DFT results

When IrLaSi$_3$ (I4mm) is calculated with r2SCAN with the coupling to phonons, the linear specific heat coefficient at the r2SCAN level is 5.18 mJ/(mol K²). Experiment gives it a Sommerfeld coefficient of 4.6 mJ/(mol K²) (normal state, heat capacity).
We ran r2SCAN with the coupling to phonons on hexagonal WC and found that its linear specific heat coefficient at the r2SCAN level is 0.74 mJ/(mol K²). In experiments on WC (P-6m2), the Sommerfeld coefficient is 0.79 mJ/(mol K²).
We ran r2SCAN with the coupling to phonons on ScC (Pnma) and found that its linear specific heat coefficient at the r2SCAN level is 1.75 mJ/(mol K²). Measurements on ScC (Fm-3m) find a Sommerfeld coefficient of 6 mJ/(mol K²) (low-temperature specific heat).
When WRe (P42/mmc) is calculated with r2SCAN with the coupling to phonons, the linear specific heat coefficient at the r2SCAN level is 10.90 mJ/(mol K²). In experiments on W0.50Re0.50 (alloy, D8b (sigma), P42/mnm), the Sommerfeld coefficient is 2.69 mJ/(mol K²) (low-temperature calorimetry).
When kotulskite (PdTe) is calculated with r2SCAN with the coupling to phonons, the linear specific heat coefficient at the r2SCAN level is 6.61 mJ/(mol K²). When it is measured, the Sommerfeld coefficient is 6.3 mJ/(mol K²) (below 10 K, from the heat capacity, on a polycrystal).
We ran r2SCAN with the coupling to phonons on MnP-type PtGe (Pnma) and found that its linear specific heat coefficient at the r2SCAN level is 1.51 mJ/(mol K²). As measured, PtGe (Pnma) has a Sommerfeld coefficient of 1.39 mJ/(mol K²) (below 6 K, from the heat capacity, on a polycrystal).
When B1 HfN is calculated with r2SCAN with the coupling to phonons, the linear specific heat coefficient at the r2SCAN level is 2.75 mJ/(mol K²). In experiments on HfN (Fm-3m), the Sommerfeld coefficient is 2.72 mJ/(mol K²) (nearly stoichiometric composition).
When hcp Re (P6$_3$/mmc) is calculated with r2SCAN with the coupling to phonons, the linear specific heat coefficient at the r2SCAN level is 3.00 mJ/(mol K²). Measurements on Re (P63/mmc) find a Sommerfeld coefficient of 2.35 mJ/(mol K²) (hcp).
When PtTe (R-3m) is calculated with r2SCAN with the coupling to phonons, the linear specific heat coefficient at the r2SCAN level is 2.99 mJ/(mol K²). In the lab, it shows a Sommerfeld coefficient of 3 mJ/(mol K²) (from 0.63 to 2.3 K, from the heat capacity, on a single crystal).
We ran r2SCAN with the coupling to phonons on CrB-type NbB (Cmcm) and found that its linear specific heat coefficient at the r2SCAN level is 1.35 mJ/(mol K²). As measured, NbB (Cmcm) has a Sommerfeld coefficient of 1.55 mJ/(mol K²).
We ran r2SCAN with the coupling to phonons on rock salt ZrN and found that its linear specific heat coefficient at the r2SCAN level is 2.82 mJ/(mol K²). When it is measured, the Sommerfeld coefficient is 2.66 mJ/(mol K²) (nearly stoichiometric composition).
When ThB$_6$ (Pm-3m) is calculated with r2SCAN with the coupling to phonons, the linear specific heat coefficient at the r2SCAN level is 4.66 mJ/(mol K²). Experiment gives ThB6 (Pm-3m) a Sommerfeld coefficient of 4.802 mJ/(mol K²).
When Sn4As3 (R-3m) is calculated with r2SCAN with the coupling to phonons, the linear specific heat coefficient at the r2SCAN level is 7.14 mJ/(mol K²). When it is measured, the Sommerfeld coefficient is 6.657 mJ/(mol K²) (in a structure assigned to a non-centrosymmetric group, from 0.37 to 2 K, by heat capacity, on a single crystal).
We ran r2SCAN with the coupling to phonons on C54 TiSi$_2$ (Fddd) and found that its linear specific heat coefficient at the r2SCAN level is 3.27 mJ/(mol K²). When TiSi2 (Fddd) is measured, the Sommerfeld coefficient is 3.36 mJ/(mol K²) (from 1.6 to 22 K, from the heat capacity, on a single crystal).
We ran r2SCAN with the coupling to phonons on L21 AlZrNi$_2$ and found that its linear specific heat coefficient at the r2SCAN level is 14.64 mJ/(mol K²). Measurements on it find a Sommerfeld coefficient of 13.668 mJ/(mol K²) (Heusler).
When tetragonal Ta (P4$_2$/mnm) is calculated with r2SCAN with the coupling to phonons, the linear specific heat coefficient at the r2SCAN level is 3.53 mJ/(mol K²). In experiments on Ta (Im-3m), the Sommerfeld coefficient is 6.15 mJ/(mol K²).